rock-salt strontium selenide in #225, external pressure of 4 GPa by PBE0 -> calculated Eg 3.90 eV [expt.: SrSe (NaCl type, Fm-3m) at ambient pressure: band gap 3.81 eV (single crystal, 2 K, indirect, X conduction band to Γ valence band)]
Sc2B in R-3m by r2SCAN -> heat of formation -0.43 eV atom⁻¹
orthorhombic Sr₂AgO₃ in #71, element: O by r2SCAN, with a core hole -> mean EB(O 1s) with the core hole included 528.53 eV, site-to-site spread in O 1s binding energy (max − min) 0.40 eV
tetragonal perovskite lead titanate, external pressure of 20 GPa by LDA -> atomic volume 10.9 Å3/atom [expt.: PbTiO3 (P4mm) at ambient pressure: volume 12.68 Å³/atom (298 K, diffraction)]
tetragonal SrFeF₄ in #140 by PBE -> ρ 3.95 g cm⁻³, signed distance to the hull of all other phases (positive above) 52 meV per atom, atomisation energy per atom 4.75 eV atom⁻¹
Ag5Hg2Cl9 in I4/mmm by r2SCAN -> calculated Eg 0.82 eV
tetragonal NaMgSb in #129 by r2SCAN, of the electrons alone, at long wavelengths -> refractive index n 2.766, refractive index anisotropy (Δn) 0.285
tetragonal CsCo₂O₄ in #82 by r2SCAN+U -> ρ 3.87 g cm⁻³